Computed values

Within DFT (PBEsol), tetragonal TiZrN [#129] is found to have a ρ0λ along c of 9.351 10⁻¹⁶ Ω m². Within r²SCAN+rVV10, trigonal SnGaCa [#156] is found to have a bulk modulus K of 48 GPa. Within DFT (PBE), tetragonal Al4OsLaSi2 [#123] is found to have a crystallographic density Dx of 5.51 g/cm³, a cohesive energy (E_coh) of 4.92 eV per atom and a total density of states (TDOS) at EF of 0.37 per eV per atom. hexagonal KSiBO4 [#173] was studied in r2SCAN meta-GGA, where its net magnetization equals 0.00 μB per atom. tetragonal Re2LiO6 [#136] was studied in r2SCAN meta-GGA, where its crystallographic density Dx equals 8.68 g/cm³, its energy relative to competing phases equals 97 meV per atom, its cohesive energy (E_coh) equals 5.53 eV per atom and its total density of states (TDOS) at EF equals 0.36 per eV per atom. Within PBE+D3(BJ), a 2D form of monoclinic ReMoSe4 [#8] (2 ML) is found to have an energy of cleavage of 0.60 J/m². The (1 1 0) facet of rock-salt SrSe [#225] (film 19.7 angstroms in thickness) was studied in DFT-LDA, where its calculated smallest direct gap equals 1.649 eV. In experiments on bulk SrSe (Fm-3m), the smallest direct gap is 4.47 eV (single crystal, optical spectra). Pr8Si4O17N2 [P1] was studied in r2SCAN meta-GGA, where its crystallographic density Dx equals 5.66 g/cm³.